Laboratory data

## KVH2I2O9 (P212121, 60 atoms per cell, 293 K, diffraction)
Measured results
unit cell volume: 857.2 Å³, or 14.29 Å³ per atom

## C14H20N6NiS4 (P-1, Z = 1, 293 K, diffraction)
Measured results
unit cell volume: 531.2 Å³, or 11.80 Å³ per atom